- GaCl in C2/m, (001) surface: HSE06, with the vacuum from r²SCAN+rVV10 surface ionisation energy by HSE06 5.06 eV, surface electron affinity by HSE06 at the most stable face 3.82 eV
- ScNi$_{4}$Sn in F$\bar{4}$3m, no. 216, double counting: fixed, kelvin: 600: PBEsol+DMFT at 600 K with a fixed double counting, paramagnetic paramagnet's gap by DMFT 0.0 eV, mass enhancement by DMFT 1.4, electronic heat capacity coefficient γ by DMFT, per formula unit 15.6 mJ/(mol K²), paramagnet's largest lasting local moment along one axis by DMFT 0.1 μB, largest instantaneous local moment along one axis by DMFT 1.01 μB
- NaYCo$_{2}$O$_{4}$ in P4/mmm, no. 123: DFT (r2SCAN) net moment 0.00 μB per atom
- Th2IrI2 in R-3m: PBEsol, harmonic lowest optical phonon at Γ (negative if imaginary) by PBEsol 40 cm⁻¹, highest phonon at Γ without the LO shift by PBEsol 154 cm⁻¹, lowest phonon among the waves that double the cell (negative if imaginary) by PBEsol 8 cm⁻¹, most imaginary phonon (negative, or 0 if there is none) by PBEsol 0 cm⁻¹, top of the phonon spectrum by PBEsol 161 cm⁻¹, mean phonon frequency by PBEsol 90 cm⁻¹
- weberite-type La$_{3}$TaO$_{7}$: DFT (r2SCAN) net moment 0.00 μB per atom
- Zr$_{2}$PdAu$_{3}$Zn$_{2}$ in P$\bar{4}$m2, no. 115: DFT-PBE energy of formation -0.52 eV per atom
- VSiO$_{4}$ in I4$_{1}$md, no. 109: DFT-PBEsol lowest optical phonon at the zone centre (negative if imaginary) 194.5 cm⁻¹
- L12 Pt3In in Pm-3m, -1% biaxial strain in the (001) plane: DFT-PBEsol volume 15.8 Å³ per atom [measured: unstrained Pt3In (Pm-3m): volume = 15.86 Å³/atom (diffraction)]